First-principles data

* MgMnRu2 [R-3m, rhombohedral], +3% biaxial strain parallel to (0001): r2SCAN mean atomic volume 14.4 Å³ per atom
* LiNpBr6 [R-3, rhombohedral]: r²SCAN+rVV10 mean atomic volume 30.0 Å³ per atom
* MgBeS2 [Pmn21, orthorhombic]: r²SCAN+rVV10 mean atomic volume 16.2 Å³ per atom
* K2AgAuTe2 [C2/m, monoclinic]: r²SCAN+D3(BJ) mean atomic volume 33.3 Å³ per atom
* Nb2CoSi2 [Immm]: HSE06 mean atomic volume 13.8 Å³ per atom
* Sr7Sn3O2 [Cmmm, orthorhombic]: r2SCAN mean atomic volume 28.4 Å³ per atom
* marcasite-type ruthenium diarsenide [Pnnm, orthorhombic]: HSE06 mean atomic volume 16.5 Å³ per atom; vs experiment: volume 16.61 Å³/atom (diffraction)
* C30H22N4O8 [P-1, triclinic]: r²SCAN+rVV10 mean atomic volume 9.2 Å³ per atom